Simulation summary

Formula  Symmetry  Case  lab value  Functional  Remark  Result
Ti3PdO  #221  -  -  r2SCAN+rVV10  -  EFG asymmetry parameter η at Ti 0.00; CQ(⁴⁹Ti) 9.30 MHz
InSn  #123  -  -  RPBE  -  D(E) averaged from about 0.4 eV below to about 0.4 eV above EF 0.517 states/eV per atom
rock-salt yttrium monosulphide  -  under biaxial strain of -0.8% in the (001) plane  unstrained YS (Fm-3m): band gap = 0 eV (a metal, no gap)  rev-vdW-DF2  -  calculated band gap 0.00 eV
Y2Rh3Si  #166  -  -  anisotropic Eliashberg theory in PBEsol  -  superconducting transition temperature from anisotropic Eliashberg theory 0.7 K
Mn4AsBr5  #5  -  -  r2SCAN+U+rVV10  -  mean atomic volume 29.4 Å3/atom
Y2CF2  #166  -  -  r2SCAN+rVV10  -  mean atomic volume 15.7 Å3/atom
HgAl2Se4  Fd-3m  -  -  HSE06  -  calculated band gap 1.44 eV
SnSi2GeO8  #1  -  -  r²SCAN  -  εs 5.0
RuRhAl2  #123  -  -  r²SCAN  -  electrical resistivity at 300 K 3.5 μΩ cm
ScGaAl2N4  P4mm  -  -  SevenNet-l3i5+D3(BJ) (machine-learned potential)  -  mean atomic volume 9.4 Å3/atom
LaCuO2  #12  -  -  HSE06  -  calculated band gap 3.88 eV
MgBe2Cl6  #15  -  -  r2SCAN+rVV10  -  mean atomic volume 20.3 Å3/atom
KZnAs  P63/mmc  -  -  r²SCAN  -  εs 11.9
AlBN2  #8  -  -  GLLB-SC  -  calculated Eg (direct) 5.145 eV
K2HgGeSe4  #121  -  -  r²SCAN  -  crystal density 4.94 g/cm^3; formation energy ΔEcp relative to the most competing phases -1 meV atom⁻¹; cohesive energy Ec 2.85 eV per atom
LiRaPo3  #63  -  -  r2SCAN+rVV10  -  formation energy -0.99 eV per atom
zinc-blende tin monocarbide  #216  -  -  LDA  -  electron effective mass m* 0.08 m₀
Ca3(SeO3)2Cl2  C2/m  -  -  r²SCAN  without LO-TO splitting  highest optical phonon frequency at Γ 835 cm^-1
TaSiC2  P63mc  -  -  PBE  -  bulk modulus B 199 GPa
TbRhSn  #189  -  -  r²SCAN  -  formation energy -0.97 eV per atom
lanthanum scandium oxide  #187  under 1.5 GPa  -  PET-OMAD-S (machine-learned potential)  -  Tr(κL)/3 at room temperature 10.18 W m-1 K-1; lattice thermal conductivity κ⊥ (normal to c) at room temperature 7.210 W m-1 K-1; c-axis κ_lat at room temperature 16.12 W m-1 K-1; lattice thermal conductivity (κxx + κyy + κzz)/3 at room temperature with one isotope per element 10.19 W m-1 K-1
Ca2AgReO6  P21/c  temperature: 300  -  Boltzmann equation in PET-OMAD, on a structure that the potential relaxed and DFT didn't  -  direction-averaged lattice thermal conductivity at room temperature from the phonon BTE with a machine-learning interatomic potential 1.10 W m-1 K-1; lattice thermal conductivity (LTC) along the highest-LTC direction, MLFF-based BTE, 300 K 1.30 W m-1 K-1; phonon thermal conductivity κph in the direction where it is lowest, from the Boltzmann equation with an ML potential at room temperature 0.98 W m-1 K-1; κL anisotropy (max/min) at room temperature from the phonon BTE with an ML potential 1.32; average isotopically pure lattice thermal conductivity at room temperature (BTE, machine-learning potential) 1.11 W m-1 K-1; phonon ⟨Γ/ω⟩ at room temperature (MLIP, BTE) 7.9 %
LiCuS  F-43m  -  -  HSE06  -  calculated direct band gap 2.31 eV
TiCuSi  #62  -  -  r2SCAN+rVV10  -  total magnetic moment per atom 0.00 μB/atom
InAlN2  #122  -  -  PBEsol  -  mean atomic volume 12.7 Å3/atom
Li2Si5O11  #39  -  -  r2SCAN+rVV10  -  crystal density 2.48 g/cm^3; formation energy ΔEcp relative to the most competing phases 14 meV atom⁻¹; cohesive energy Ec 6.20 eV per atom
ScInN2  #123  sheared by +1.2% between the [001] and [110] axes  -  PBEsol  -  mean nearest-neighbour distance 2.272 angstrom; minimum first-shell distance around In 2.272 angstrom; first-shell In bond distance (max.) 2.300 angstrom
3C-carborundum  #216  uniaxial [001] strain of -2%  unstrained SiC (zincblende, F-43m): electron mass = 0.31 m_e  TPSS  doubtful: the result may have an error that comes from the set-up or the analysis  electron effective mass m* 0.30 m₀
NbVMo  #107  -  -  PBEsol  -  lowest zone-centre optic mode frequency (negative when imaginary) 196.4 cm^-1
TiMoBC  #63  -  -  r2SCAN+rVV10  -  degree of current spin polarization (negative when minority-spin dominated) 0.0 %; √⟨v_F²⟩ 5.38 10⁵ m/s; lowest Drude plasma frequency in any crystal direction 4.04 eV; resistivity–mean free path product 13.1 10⁻¹⁶ Ω m²; product of bulk resistivity and mean free path along the most favourable axis 11.8 10⁻¹⁶ Ω m²; ρλ along the worst axis 15.2 10⁻¹⁶ Ω m²
Ga2Te2Se  #9  -  -  PBE  -  crystal density 5.16 g/cm^3; formation energy ΔEcp relative to the most competing phases 29 meV atom⁻¹; cohesive energy Ec 2.93 eV per atom
LuCo4B4  P42212  pH: 7  -  a Pourbaix diagram (r2SCAN, with tabulated energies of ions and oxides)  -  energy above the Pourbaix hull at pH = 7 and E = 1.23 V 4.87 eV per atom; fraction of atoms, not counting oxygen and hydrogen, that pass into solution or the gas phase at pH 7 and a potential of 1.23 V 56 %; volume ratio of oxygen-containing solid products to the parent phase at pH 7 and 1.23 V 1.4